Calculated properties

Within r2SCAN+D3(BJ), orthorhombic CSi (Cmmm) is found to have a volume of 14.3 Å^3/atom. Measurements on CSi (24-layer polytype, R3m) find a volume of 10.37 Å³/atom (diffraction). orthorhombic CaCuPt (Imma) was studied in r2SCAN meta-GGA, where its resistivity × MFP, worst axis equals 22.0 ×10⁻¹⁶ Ω m². Within HSE06 hybrid DFT, a random substitutional alloy of Ba₂Sn₀.₇₂₂Zr₀.₂₇₈O₄ (I4/mmm) is found to have a computed band gap with SOC of 4.72 eV and a computed direct band gap of 5.04 eV. V12CrAl3 (Pmmm) was studied in r2SCAN meta-GGA, where its electric field gradient Vzz at Cr equals -0.69 ×10²¹ V/m², its asymmetry parameter of the electric field gradient at Cr equals 0.41, its magnitude of the Cr quadrupole coupling constant equals 2.49 MHz and its highest NQR transition frequency for Cr equals 1.28 MHz. Neutral Se on the B site (Se_B) in tetragonal BPSe₄ (I-4) (relative to the pure elements, supercell of 30 atoms) was studied in TM (remark: doubtful: it includes the strain energy of another functional's geometry), where its ΔEf equals 2.46 eV. Within r2SCAN meta-GGA, orthorhombic CdS₂TeZn₂ (Imm2) is found to have a hole effective mass (harmonic mean over directions) of 0.533 m0. tetragonal In₂Se₂Te (I4₁md) was studied in r2SCAN and r2SCAN+rVV10 (remark: signs depend on the cell's orientation), where its optical-phonon contribution to the Pockels tensor element r33 equals -0.47 pm/V, its optical-phonon contribution to the Pockels tensor element r51 equals -1.16 pm/V and its optical-phonon contribution to the Pockels tensor element r13 equals -0.02 pm/V. Pd (R-3m) was studied in r2SCAN+SOC, where its magnetocrystalline anisotropy K equals -1.55 MJ/m³, its magneto-crystalline anisotropy energy E_MCA equals -0.15 meV per magnetic atom and its spin-only magnetisation equals 0.32 T. tetragonal AsGe₂Sc₅ (I4/mcm) was studied in r2SCAN meta-GGA, where its computed bandgap equals 0.00 eV. The (10-12) face of trigonal CuNiSb₂ (P-3m1) (spin polarization neglected) was studied in r2SCAN meta-GGA, where its γ_surf equals 0.76 J m-2. Within r2SCAN meta-GGA, monoclinic Al₃GaPd₂Sc₂ (Cm) is found to have an elastic stiffness C46 of 1.7 GPa. A neutral vacancy on the Mo sublattice (V_Mo) in trigonal MgMo₂N₄Zn (P-3m1) (relative to the pure elements, supercell of 32 atoms) was studied in BEEF-vdW, where its ΔEf equals 6.04 eV. Within rev-vdW-DF2, BTeF (R3m) is found to have a computed bandgap of 1.83 eV. The (0001) face of hexagonal Na₂Se₂ (P6₃/mmc) (terminated by a half layer of Na, with Se beneath, from the bulk band edges) was studied in HSE06 hybrid DFT, where its surface ionization potential equals 3.89 eV. The (100) surface of A15 V3Ga (Pm-3n) (ending in V2Ga over V) was studied in r2SCAN meta-GGA, where its work function φ equals 4.45 eV. Within PET-OMat-S (machine-learned potential), rhombohedral CoFe₄In₂ (R-3m) (-0.75% [0001] uniaxial strain) is found to have an energy relative to the unstrained structure of 0.454 meV atom⁻¹ and an axial stress under uniaxial loading (tensile positive) of -1.417 GPa. CsRbKNaS2 (Pmm2) was studied in DFT (PBEsol), where its direction-averaged optical dielectric constant equals 3.761 and its long-wavelength refractive index n∞ averaged over polarisation directions equals 1.939. YInOTe2 (P4/nmm) was studied in r2SCAN meta-GGA, where its volume equals 26.5 Å^3/atom. Within r2SCAN meta-GGA, B₂SiV₅ T2 phase is found to have a ρ(300 K) of 23.0 micro-ohm cm. Al(001) on Ti-terminated Ti₅Si₃(0001) was studied in r2SCAN+rVV10 (remark: this method failed its lab check), where its interface separation energy equals 3.10 J m-2, its min(W_sep, 2γ_metal) equals 2.39 J m-2 and its contact angle (CA) equals 0 deg. Sr2RuAlO6 (Fm-3m) (+1% biaxial strain in the (001) plane) was studied in DFT (PBEsol) (remark: not the ground state), where its volume equals 11.4 Å^3/atom. Within r2SCAN+rVV10, I-43d Cu15Si4(110) on P213 RuSi(110) (remark: this method failed a lab check: work of separation) is found to have a work of separation per unit area of 3.54 J m-2. monoclinic Mg₂Nb₂O₇ (C2/m) was studied in DFT (PBEsol), where its average electron effective mass equals 1.88 m0. Within r2SCAN meta-GGA, Pd2AuIn (Pmma) is found to have a Pd 4d partial density of states at the Fermi level per eV per Pd atom of 0.17, an Au 5d partial density of states at the Fermi level per eV per Au atom of 0.090, an In 5s partial density of states at the Fermi level per eV per In atom of 0.064 and an In 5p partial density of states at the Fermi level per eV per In atom of 0.28. Within r2SCAN meta-GGA, monoclinic Al₄PdRh (C2/m) is found to have a plasma energy of 4.33 eV, a Fermi velocity vF (rms) of 7.94 ×10⁵ m/s, a ρ·λ of 22.1 ×10⁻¹⁶ Ω m², a minimum plasma frequency of 3.25 eV, a maximum plasma frequency of 5.16 eV and a resistivity scaling figure of merit ρλ for the best axis of 17.0 ×10⁻¹⁶ Ω m². Within r2SCAN meta-GGA, cubic Ba₄Bi₃NaO₁₂ (Im-3m) is found to have a r2SCAN Eg w/o SOC of 1.12 eV. Within r2SCAN+rVV10 with HSE06 band edges, Ni substituting for W (Ni_W) in 2H-S₂W is found to have a ZPL energy for electron capture by the 0 charge state of 0.88 eV, a dFC (electron capture, initial charge state 0) of 0.08 eV, an average vibrational quantum for electron capture by a centre of charge 0 of 26 meV, a lower limit of the Huang-Rhys parameter for electron capture at q = 0 of 3.0, a classical activation energy for non-radiative electron capture by a centre of charge 0 of 2.06 eV and a photoluminescence peak energy for radiative recombination of a conduction-band electron with the defect in charge state 0 of 0.80 eV. Within r2SCAN meta-GGA, trigonal As₂CdO₆ (P-31m) is found to have an electric field gradient Vzz at Cd of -4.43 ×10²¹ V/m², an asymmetry parameter of the electric field gradient at Cd of 0.00, an electric field gradient Vzz at As of 1.70 ×10²¹ V/m², an asymmetry parameter of the electric field gradient at As of 0.00, a magnitude of the As quadrupole coupling constant of 12.8 MHz and a highest NQR transition frequency for As of 6.40 MHz. Within r2SCAN meta-GGA, tetragonal AlInScZr (P4mm) is found to have an ε″ (interband, 3 eV) of 15 and an ε″ (interband, 5 eV) of 10. Within r2SCAN+rVV10, P-31m SrSb2O6(11-20) on P63/mmc MoTe2(0001) is found to have a work of separation per unit area of 0.357 J m-2, a shortest interfacial contact distance of 3.08 Å and a potential step due to the interface dipole of 0.303 eV. tetragonal Co₅Hf₄Zn (P4/mmm) was studied in r2SCAN+SOC, where its μ₀H_a equals 19 T, its magnetic hardness parameter equals 6.53, its BH_max limit equals 10 kJ/m³ and its spin-only magnetisation equals 0.22 T. rhombohedral BiS₃Sc (R3c) was studied in DFT (PBEsol) (remark: doubtful: two programs disagree under PBEsol), where its hole effective mass (harmonic mean over directions) equals 0.936 m0.